La4In3 (R-3) by DFT (r2SCAN) → bulk elastic modulus 42 GPa
barium sulfate (Pnma) by rev-vdW-DF2 → bulk elastic modulus 58 GPa [experiment: bulk modulus = 55 GPa (295 K, Voigt-Reuss-Hill average of measured elastic constants)]
magnesium orthovanadate (R-3m) by DFT (r2SCAN) → bulk elastic modulus 126 GPa
Mg3Hg5S7Se (P3m1) by PET-OMat-S (machine-learned potential) → bulk elastic modulus 50 GPa
Pb2MnO3 (Pmmn) by r2SCAN+U+rVV10 → bulk elastic modulus 37 GPa
LaYZn2In2 (P-3m1) by DFT (r2SCAN) → bulk elastic modulus 65 GPa
ZnGaAlS3O (P1) by SevenNet-0 (machine-learned potential) → bulk elastic modulus 51 GPa
Cu2MgSiTe3S (Cm) by r2SCAN+rVV10 → bulk elastic modulus 60 GPa